ordered Ga₀.₂In₀.₈As₀.₆P₀.₄ (R3m), pressurized to 3 GPa
functional: r²SCAN
computed direct gap Eg,dir: 0.340 eV

Rb₂AgTlF₆ (C2/m)
functional: GGA-PBEsol
computed direct gap Eg,dir: 0.436 eV

ordered Mg₀.₂₅Zn₀.₇₅S (P4̄3m), using the Zn₃CdS₄ cell parameters
functional: LDA
computed direct gap Eg,dir: 2.000 eV
lab value: Mg0.25Zn0.75S (alloy, P63mc): band gap 3.95 eV (film, 300 K, optical transmission)

CuAgGa₂Br₈ (C2), pressurized to 3 GPa
functional: GGA-PBEsol
computed direct gap Eg,dir: 1.772 eV

ordered In₀.₂Al₀.₈P₀.₂Sb₀.₈ (I4̄), (1 0 0) facet, 9.6 Å thick
functional: HSEsol
computed direct gap Eg,dir: 0.990 eV

PbGeS₂O₈ (R3̄m), using the BaGeS₂O₈ cell parameters
functional: HSE
computed direct gap Eg,dir: 4.424 eV

BaTl2Se2O8 (R-3m), +5.4% shear strain between [0001] and [11-20]
functional: DD-r2SCANH
computed direct gap Eg,dir: 6.949 eV

CHN₅O₃ (Cc), ε = -2.4% along [001], all other strain components zero
functional: DD-r2SCANH
computed direct gap Eg,dir: 7.007 eV